Calculated properties

Q: What does r2SCAN give for L10 MnGa?
A: The largest atomic moment is 3.44 μB, the magnetisation is 0.00 T, the size of the spin polarisation at Fermi level is 0.00 % and the lead of parallel spins over the best other order is -73 meV per magnetic atom.
As measured, MnGa (L1_0, P4/mmm) has a saturation magnetisation of 0.78 T.

Task: estimate the r2SCAN+U+rVV10 result for KCoO2 (space group P4/nmm) (remark: the magnetic order is undecided).
Answer: largest atomic moment 2.68 μB and magnetisation 0.00 T

Task: estimate the r2SCAN result for CuPt<sub>14</sub>TcO<sub>16</sub> (space group No. 2) (remark: the magnetic order is undecided).
Answer: largest atomic moment 2.07 μB, magnetisation 0.11 T and lead of parallel spins over the best other order -12 meV per magnetic atom

Q: What does r2SCAN+rVV10 give for KCuUSe<sub>3</sub> (space group No. 63) (remark: the magnetic order is undecided)?
A: The largest atomic moment is 2.01 μB and the magnetisation is 0.15 T.

Task: estimate the r2SCAN result for Li<sub>2</sub>Fe<sub>3</sub>Ir<sub>8</sub>Al<sub>3</sub> (space group No. 221).
Answer: largest atomic moment 3.34 μB, magnetisation 0.69 T, size of the spin polarisation at Fermi level 15 % and lead of parallel spins over the best other order 68 meV per magnetic atom

Task: estimate the r2SCAN+U result for AgCr(SO<sub>4</sub>)<sub>2</sub> (space group No. 12).
Answer: largest atomic moment 2.43 μB, magnetisation 0.00 T and lead of parallel spins over the best other order -3 meV per magnetic atom

Q: What does r2SCAN give for Y5ZnSb4 (space group I4/m)?
A: The largest atomic moment is 0.37 μB, the magnetisation is 0.00 T, the size of the spin polarisation at Fermi level is 0.00 % and the lead of parallel spins over the best other order is -11 meV per magnetic atom.

Q: What does r2SCAN give for Y<sub>3</sub>Pd (space group No. 62)?
A: The largest atomic moment is 0.07 μB, the magnetisation is 0.07 T and the size of the spin polarisation at Fermi level is 10 %.

Q: What does r2SCAN+U give for BiSc<sub>7</sub>Cr<sub>8</sub>Te<sub>8</sub>O<sub>48</sub> (space group No. 2)?
A: The largest atomic moment is 2.41 μB, the magnetisation is 0.00 T and the lead of parallel spins over the best other order is -6 meV per magnetic atom.

Q: What does r2SCAN give for VF<sub>3</sub> (space group No. 167)?
A: The largest atomic moment is 1.53 μB, the magnetisation is 0.47 T and the lead of parallel spins over the best other order is 4 meV per magnetic atom.

Q: What does r2SCAN+rVV10 give for Ag<sub>16</sub>Cd<sub>7</sub>TcSi<sub>8</sub>Te<sub>8</sub>Se<sub>24</sub> (space group No. 8)?
A: The largest atomic moment is 3.26 μB, the magnetisation is 0.00 T and the lead of parallel spins over the best other order is -2 meV per magnetic atom.

Q: What does r2SCAN+U give for MgCo<sub>2</sub>(AsO<sub>4</sub>)<sub>2</sub> (space group No. 12)?
A: The largest atomic moment is 2.63 μB, the magnetisation is 0.00 T and the lead of parallel spins over the best other order is -9 meV per magnetic atom.

Q: What does r2SCAN give for Hf3TiN4 (space group Pm-3m)?
A: The largest atomic moment is 0.24 μB, the magnetisation is 0.00 T, the size of the spin polarisation at Fermi level is 0.00 % and the lead of parallel spins over the best other order is -13 meV per magnetic atom.

Q: What does r2SCAN give for Ac<sub>2</sub>CoN<sub>2</sub> (space group No. 139)?
A: The largest atomic moment is 1.54 μB, the magnetisation is 0.00 T and the size of the spin polarisation at Fermi level is 0.00 %.

Task: estimate the r2SCAN result for SmMn4Al8 (space group I4/mmm) (remark: 4f moments left out).
Answer: largest atomic moment 2.81 μB, magnetisation 0.00 T, size of the spin polarisation at Fermi level 0.00 % and lead of parallel spins over the best other order -14 meV per magnetic atom

Task: estimate the r2SCAN result for NiPd<sub>5</sub>Te (space group No. 123).
Answer: largest atomic moment 1.38 μB, magnetisation 0.00 T, size of the spin polarisation at Fermi level 0.00 % and lead of parallel spins over the best other order -16 meV per magnetic atom

Q: What does r2SCAN give for CaNi<sub>5</sub> (space group No. 216)?
A: The largest atomic moment is 1.06 μB, the magnetisation is 0.46 T, the size of the spin polarisation at Fermi level is 73 % and the lead of parallel spins over the best other order is 23 meV per magnetic atom.

Task: estimate the r2SCAN result for Sr3Ru2O9 (space group R-3m).
Answer: largest atomic moment 0.91 μB, magnetisation 0.00 T, size of the spin polarisation at Fermi level 0.00 % and lead of parallel spins over the best other order -47 meV per magnetic atom

Task: estimate the r2SCAN result for BaUP<sub>2</sub> (space group No. 166) (remark: the magnetic order is undecided).
Answer: largest atomic moment 2.00 μB, magnetisation 0.20 T and size of the spin polarisation at Fermi level 96 %

Task: estimate the r2SCAN result for MnIr3 (space group Pm-3m).
Answer: largest atomic moment 3.41 μB, magnetisation 0.00 T, size of the spin polarisation at Fermi level 0.00 % and lead of parallel spins over the best other order -40 meV per magnetic atom

Task: estimate the r2SCAN result for Co<sub>6</sub>Ir (space group No. 225).
Answer: largest atomic moment 2.00 μB, magnetisation 1.57 T, size of the spin polarisation at Fermi level 61 % and lead of parallel spins over the best other order 139 meV per magnetic atom

Q: What does HSE06+D3 give for Hg<sub>2</sub>Ru<sub>2</sub>O<sub>7</sub> pyrochlore?
A: The largest atomic moment is 1.47 μB, the magnetisation is 0.00 T and the lead of parallel spins over the best other order is -63 meV per magnetic atom.

Q: What does r2SCAN+U give for Ba2La4CuPtO10 (space group Cmmm) (remark: the magnetic order is undecided)?
A: The largest atomic moment is 0.63 μB, the magnetisation is 0.04 T and the lead of parallel spins over the best other order is 0.0 meV per magnetic atom.

Q: What does r2SCAN give for TaWC<sub>2</sub> (space group No. 44)?
A: The largest atomic moment is 0.05 μB, the magnetisation is 0.07 T and the size of the spin polarisation at Fermi level is 11 %.

Q: What does r2SCAN+rVV10 give for Nb<sub>2</sub>S<sub>5</sub> (space group No. 166) (remark: the magnetic order is undecided)?
A: The largest atomic moment is 0.49 μB, the magnetisation is 0.00 T, the size of the spin polarisation at Fermi level is 0.00 % and the lead of parallel spins over the best other order is -1 meV per magnetic atom.

Task: estimate the r2SCAN result for GdMnCu4 (space group Cmmm) (remark: the magnetic order is undecided).
Answer: largest atomic moment 7.14 μB, magnetisation 0.00 T, size of the spin polarisation at Fermi level 0.00 % and lead of parallel spins over the best other order -87 meV per magnetic atom

Task: estimate the r2SCAN+U result for spinel Cu<sub>2</sub>GeO<sub>4</sub>.
Answer: largest atomic moment 0.71 μB, magnetisation 0.00 T and lead of parallel spins over the best other order -13.3 meV per magnetic atom
As measured, it has an ordered moment of 0.89 μB (for Cu, 2 K, neutron powder diffraction).

Q: What does r2SCAN give for Co<sub>4</sub>Ni (space group No. 11)?
A: The largest atomic moment is 1.93 μB, the magnetisation is 1.71 T, the size of the spin polarisation at Fermi level is 65 % and the lead of parallel spins over the best other order is 113 meV per magnetic atom.
As measured, Ni0.2Co0.8 (alloy, hcp, P63/mmc) has a saturation magnetisation of 1.635 T.

Task: estimate the r2SCAN result for Tm6CoTe2 (space group P-62m) (remark: 4f moments left out; the magnetic order is undecided).
Answer: largest atomic moment 0.94 μB, magnetisation 0.08 T, size of the spin polarisation at Fermi level 15 % and lead of parallel spins over the best other order -2 meV per magnetic atom

Q: What does r2SCAN+U+rVV10 give for Li4Co3Ti3Sb2O16 (space group Cm)?
A: The largest atomic moment is 2.59 μB, the magnetisation is 0.00 T and the lead of parallel spins over the best other order is -7 meV per magnetic atom.

Task: estimate the r2SCAN result for Co<sub>16</sub>Si<sub>15</sub>Bi (space group No. 225).
Answer: largest atomic moment 0.97 μB, magnetisation 0.45 T, size of the spin polarisation at Fermi level 58 % and lead of parallel spins over the best other order 6 meV per magnetic atom

Q: What does r2SCAN+rVV10 give for Bi<sub>4</sub>Fe<sub>2</sub>O<sub>9</sub> (space group No. 5)?
A: The largest atomic moment is 3.67 μB, the magnetisation is 0.00 T and the lead of parallel spins over the best other order is -233.2 meV per magnetic atom.